Calculated properties

PBEsol+SOC gives a thin (001)-oriented layer of Sc₂N (about 7 Å thick, with Ti for the outermost Sc) a net spin moment of 0.13 μB per atom.
r2SCAN predicts that tetragonal LaGa₅ (No. 139) has an electron occupation of the 4p subshell per gallium atom of 2.0 and a Ga 4p-band center vs. EF (occupied states) of -3.71 eV.
r²SCAN+rVV10 predicts that a P2₁3 OsSi(110)/P3₂21 SiO₂(011̄1) stack has a work of separation of 1.41 J/m^2, a minimum interfacial distance of 1.67 Å and a dipole potential step across the interface of 0.53 eV.
HSE06 predicts that Cl on O's site in Mg3ZnO4 (Cmmm) (site 4h at 0.25 0 0.5) has a (0/+) defect level above the top of the valence band of 5.26 eV and a (0/+) defect level below the bottom of the conduction band of 0.03 eV.
r2SCAN predicts that tetragonal PrCo₂B₂C (No. 139) has a modulus of rigidity of 85.0 GPa, a Young's modulus E of 219 GPa, a ν of 0.29, a mass per unit volume of 7.03 g/cc, a bulk modulus of 170 GPa and a universal anisotropy index (5G_V/GR + KV/KR − 6) of 0.48.
r2SCAN predicts that monoclinic Ba₂MoO₃F₄ (No. 9) (remark: signs depend on the cell's orientation) has a linear electrooptic coefficient r33 (ionic term) of 11.7 pm/V, a linear electrooptic coefficient r31 (ionic term) of -9.34 pm/V, a linear electrooptic coefficient r51 (ionic term) of 6.95 pm/V, a linear electrooptic coefficient r53 (ionic term) of -6.05 pm/V, a linear electrooptic coefficient r23 (ionic term) of 4.27 pm/V and a linear electrooptic coefficient r21 (ionic term) of -4.25 pm/V.
HSE06 predicts that monoclinic BiAs₂SbSe₂Te₄ (No. 6) has a computed band gap Eg of 0.56 eV.
r²SCAN+U gives orthorhombic Sr₃CoNbO₇ (No. 41) a net spin moment of 0.00 μB per atom.
HSE06 with spin–orbit coupling gives conduction-band electrons in orthorhombic GaSbS₃ (No. 62) a Seebeck coefficient (1e+18 cm⁻³ doping, 600 K) of -532 μV/K, a Seebeck coefficient (1e+19 cm⁻³ doping, 600 K) of -336 μV/K, a Seebeck coefficient (1e+20 cm⁻³ doping, 600 K) of -158 μV/K and a Seebeck coefficient (1e+21 cm⁻³ doping, 600 K) of -58 μV/K.
r2SCAN predicts that orthorhombic Cs₂AuIF₈ (No. 71) has an energy separation between the two highest valence bands of 1.15 eV.
r2SCAN gives monoclinic TaCoIr (No. 12) a net spin moment of 0.47 μB per atom.
r²SCAN+rVV10 gives orthorhombic CsHTe (No. 38) a band gap pressure coefficient of -181 meV/GPa, a computed slope of Eg versus the natural logarithm of volume of 2.38 eV, a computed slope of the minimum direct gap vs. ln(V/V0) of 1.32 eV and a bulk modulus of 13.1 GPa.
HSE06 predicts that a thin (110)-oriented layer of V₂MoMn (about 8 Å thick, with Co for the outermost Mn) has a work function of 4.65 eV.
r2SCAN gives the (011̄2) surface of boron subarsenide (B₆As) a surface energy γ of 2.36 J/m^2.
PBEsol predicts that monoclinic Ga₂SSe₂ (No. 9) (remark: doubtful) has a mean NN distance of 2.305 Å.
r²SCAN+U gives double perovskite Bi₂FeCrO₆ (at 300 K) a lattice thermal conductivity κL of 3.6 W/(m K), an isotopically pure κph of 3.6 W/(m K), a κph with boundary scattering for 100 nm grains of 2.4 W/(m K), a phononic thermal diffusivity of 1.3 mm²/s, a volumetric specific heat at constant volume of 2.75 MJ/(m³ K) and a heat-capacity-weighted mean anharmonic linewidth relative to frequency (%) of 4.2.
HSE06 gives monoclinic K₃RbIn₂Sb₂ (No. 6) a computed smallest direct gap of 0.767 eV.
r2SCAN gives β-B₂O₃ (No. 36) a position of the strongest Raman peak of 289 cm-1, an area % of the strongest Raman peak of 75, a scattering efficiency of the strongest Raman line of 27 ×10⁻⁹ per cm per sr, a summed Raman efficiency ΣS_i (all peaks) of 36 ×10⁻⁹ per cm per sr and a mean optical dielectric constant of 2.89.
r2SCAN predicts that orthorhombic PtZn₃ (No. 59) has an unscreened Drude plasma frequency ħω_p of 6.84 eV, a lowest of the three principal unscreened plasma energies of 5.75 eV, a lowest plasmon energy of 14.43 eV, a plasmonic quality factor −ε1/ε2 at 633 nm of 1.1, a total solar absorptance of an opaque surface of 29 % and a daylight transmittance of a 10 nm film of 36 %.
r²SCAN with HSE06 band edges gives the point defect V_Sc in rhombohedral K₄Er₃ScO₈ (No. 166) an emission FWHM at 300 K for electron capture in charge state -2 of 0.62 eV.
r²SCAN+rVV10 gives CdPdSeO6 (P-31c) a ΔEf of -0.84 eV per atom.
r2SCAN gives orthorhombic HfRhPdAu (No. 47) an interband contribution to ε2 at 0.5 eV of 1.1, an interband contribution to ε2 at 0.75 eV of 2.4, an interband contribution to ε2 at 1 eV of 9.2, an interband contribution to ε2 at 1.25 eV of 15, an interband contribution to ε2 at 1.5 eV of 21 and an interband contribution to ε2 at 2 eV of 36.
r2SCAN gives trigonal Ra₃Gd₂MoO₉ (No. 164) a nearest-neighbour Mo–O distance of 1.93 Å, a nearest-neighbour Gd–O distance of 2.19 Å and a nearest-neighbour Ra–O distance of 3.00 Å.
r²SCAN+U+rVV10 gives tetragonal TlFeBr₄ (No. 141) a volume of 36.8 Å³ per atom. Measurements on TlFeBr4 (Pnna) find a volume of 33.91 Å³/atom (diffraction).